Task: estimate the DFT (PBEsol) result for the (001) surface of BaCoZnAs2 in I-4m2.
Answer: workfunction 1.48 eV

Q: What does HSE06 hybrid DFT give for interstitial Ag in amorphous ZrSiO4 (mean over sites) (remark: this method failed its lab check; a learned potential made the glass)?
A: The effective correlation energy U_eff at q = +1 is 4.26 eV and the effective correlation energy U_eff at q = 0 is -0.20 eV.

Task: estimate the r2SCAN+rVV10 result for C₁₂H₁₃CsO₉ in P1̄.
Answer: EFG tensor eigenvalue Vzz for Cs -8.55 ×10²¹ V/m², Cs-site field-gradient asymmetry parameter 0.99, absolute value of the nuclear quadrupole coupling constant of cesium 0.709 MHz and max. NQR freq. (Cs) 0.136 MHz

Q: What does r2SCAN+D3(BJ) give for C₃H₂₀N₄O₁₀ in Fmm2 (external pressure of 4 GPa)?
A: The longest center-to-vertex distance in the O coordination polyhedron is 1.284 Å and the relative volume change is -10.04 %.

Task: estimate the r2SCAN meta-GGA result for SrMg4Ga in Cmcm.
Answer: dNN(Mg–Ga) 2.78 Å, Mg–Mg nearest-neighbor distance 2.94 Å and dNN(Sr–Ga) 3.32 Å

Q: What does r2SCAN+rVV10 give for amorphous Si93La7 oxynitride with 63% N (remark: a learned potential made the glass; this method failed its lab check; its conductivities tend to be low)?
A: The vibrational thermal conductivity at 600 K in the Allen–Feldman model is 1.38 W/(m·K).

Q: What does r2SCAN with spin–orbit coupling give for rock-salt SnS (remark: The undoped crystal's own electrons and holes change the coefficient by 10 μV/K or more up to 10¹⁹ per cm³ at 300 K, up to 10²⁰ at 600 K and up to 10²⁰ at 900 K, and the second set's often at heavier doping and lower temperature too. Those values, of which some even have their sign reversed, hang on the gap, and on giving electrons and holes the same relaxation time. r2SCAN usually makes a gap too narrow. HSE06 gives these bands a gap of 0.15 eV)?
A: The thermoelectric power of the undoped crystal at room temperature with density-of-states scattering is -27 μV/K, the thermoelectric power of the undoped crystal at 600 K with density-of-states scattering is 1 μV/K and the thermoelectric power of the undoped crystal at 900 K with density-of-states scattering is 12 μV/K.

Task: estimate the r2SCAN meta-GGA result for intermetallic La₈Co₄Au in C2/m.
Answer: elastic modulus c44 6.7 GPa, elastic modulus c55 20.2 GPa, elastic modulus c66 0.4 GPa, elastic modulus c15 -0.9 GPa, elastic modulus c25 -0.7 GPa and elastic modulus c35 11.4 GPa

Q: What does MACE-MPA-0 (machine-learned potential) give for ordered ZnAl₁.₅In₀.₅O₄ in R3̄m?
A: The ΔEf is -2.45 eV/atom.

Q: What does r2SCAN with HSE06 band edges give for a sulfur-site vacancy (V_S) in calcium copper sulfide CaCu₂S₂ in P3̄m1?
A: The full width at half maximum of the emission band at room temperature for hole capture at charge -1 is 0.47 eV.

Q: What does DFT (PBEsol) give for the gallium aluminum nitride Ga₂AlN₃ in I4̄m2 (uniaxially strained by -0.8% along [110])?
A: The strain-induced change in total energy is 0.389 meV per atom and the applied uniaxial stress (σ > 0 for tension) is -1.342 GPa.

Q: What does r2SCAN meta-GGA give for Ruddlesden–Popper K₂La₂Ti₃O₁₀?
A: The ΔEf is -3.32 eV/atom.

Task: estimate the r2SCAN meta-GGA result for intermetallic Sc₆Ni₅Pd in Cmmm.
Answer: bulk modulus B0 117 GPa

Q: What does MACE-MPA-0 (machine-learned potential) give for intermetallic Ti₂WNi in Fm3̄m (uniaxially strained by +0.5% along [001])?
A: The strain-induced change in total energy is 0.191 meV per atom and the applied uniaxial stress (σ > 0 for tension) is 0.832 GPa.

Task: estimate the MS1 result for B1 Mg3 N3 in P4/mmm (uniaxially strained by +1.5% along [001]).
Answer: V/N 10.8 Å³/atom
Measurements on unstrained B1 Mg3 N3 (P63/mmc) find a volume of 12.46 Å³/atom (diffraction).

Q: What does r2SCAN meta-GGA give for intermetallic NbIr₅ in Cmmm?
A: The CIELAB lightness L* is 85, the colour parameter a* is 0.00, the b* value is 1 and the chroma (C*ab) is 1.

Q: What does r2SCAN with spin–orbit coupling give for K3CuGe4 in Pmmn?
A: The r2SCAN+SOC band gap is 1.08 eV.

Q: What does r2SCAN meta-GGA give for MgTiSiO5 in Cc?
A: The energy separation between the two highest valence bands is 0.00 eV.

Q: What does DFT (PBEsol) give for ordered SnGe₁.₅Si₀.₅N₄ in R3m?
A: The elastic stiffness c33 is 443.4 GPa, the elastic stiffness c44 is 119.2 GPa, the Poisson's ratio (Hill) is 0.252, the hardness (Vickers, empirical estimate) is 19.40 GPa, the polycrystalline longitudinal sound velocity is 7.693 km s⁻¹ and the shear sound speed (polycrystalline) is 4.427 km s⁻¹.

Task: estimate the r2SCAN meta-GGA result for electrons trapped by the film itself in a-GeO₂ (site-averaged) (remark: the same calculation in HSE06 failed its lab check; a learned potential made the glass).
Answer: ε(0/-) − Ev 4.53 eV, ε(-/2-) − Ev 3.61 eV and ε(0/2-) − Ev 4.07 eV

Q: What does HSE06 hybrid DFT give for an oxygen atom occupying an arsenic lattice site (O_As) in zinc-blende GaAs (remark: the host may rearrange around O_As(-1); shallow levels aren't counted)?
A: The lowest stable charge state q_min is -1 e.

Task: estimate the r2SCAN meta-GGA result for K3Ca(AsO4)2 in C2/m.
Answer: hull distance 40 meV per atom, atomisation energy per atom 4.32 eV/atom and density 3.25 g/cm^3

Q: What does r2SCAN with spin–orbit coupling give for the calcium phosphide Ca₅P₈ in C2/m?
A: The undoped electrical conductivity over relaxation time at 900 K is 0.0021 ×10¹⁸ per Ω m s.

Q: What does r2SCAN+rVV10 give for Ba2ScAlTe5 in Cmc21 (at 300 K)?
A: The median mean free path Λ of thermal energy carriers is 19 nm, the κ-weighted median phonon speed is 1.5 km s⁻¹ and the median relaxation time of heat-carrying phonons is 11 ps.